First-principles data

CaZr₂TeO₈ (space group Cmmm) by HISS → cell volume per atom 12.6 Å3/atom
zircon-type LuPO4 (space group I41/amd) by r²SCAN → ion-clamped dielectric constant 3.17, lowest zone-centre optical mode frequency 119 cm-1, max. Gamma-point phonon frequency (incl. LO/TO splitting) 1195 cm-1
Gd₂Ni₂In(061) surface (space group Cmmm) by r²SCAN → work function 3.36 eV
hexagonal CrSi₂, -1% uniaxial deformation along [112̄0] by GGA-PBEsol → cell volume per atom 11.5 Å3/atom; vs experiment: unstrained CrSi2 (P6422): volume = 12.02 Å³/atom (diffraction)
Ba₂LaMoO₆ (space group C2/m) by HSE06 → computed bandgap energy 1.39 eV
K3Tl3ZrO8 (space group R-3m) by r²SCAN → Vzz(K) -4.01 ×10²¹ V/m², EFG asymmetry (K) 0.58, size of the K NMR quadrupolar coupling CQ 5.84 MHz, highest zero-field quadrupole resonance frequency of the K nuclei 3.08 MHz, Vzz(Tl) 14.4 ×10²¹ V/m², EFG asymmetry (Tl) 0.13
BiCuO₂ (space group C2/m) by r²SCAN → highest polar longitudinal optical phonon frequency 706 cm-1
Fr₃Sb₂Cl₉ (space group P3̄m1) by r2SCAN + spin-orbit coupling → energy separation of the spin-split valence bands 0.00 meV, linear spin-splitting coefficient for holes 0.00 eV Å, spin splitting of the conduction band 0.00 meV, spin-splitting coefficient αCB 0.00 eV Å
Ba₆Ca₇ (space group C2/m) by GGA-PBEsol → formation energy per atom 0.03 eV atom⁻¹
Ag(AsF₆)₂(21̄0) surface (space group P1̄), 2 F (out of Ag(AsF6)2) termination above AgAs2F10 (out of Ag(AsF6)2) and Ag(AsF6)2, from the bulk band edges by r2SCAN+rVV10 → CBM depth below vacuum 8.79 eV
Sc₃SiN (space group P4/mbm) by r²SCAN → cell length a 6.085 Å, unit cell dimension c 4.398 Å, mass density 3.609 g/cc, mean NN distance 2.316 Å
CdC₄HO₄N₃·2H₂O (space group P2₁/c) by a hybrid's calculation of manganese's light (HSE06 ΔSCF on r2SCAN+U's structure, scaled to measurement) → emission energy Eem of Mn²⁺ 1.72 eV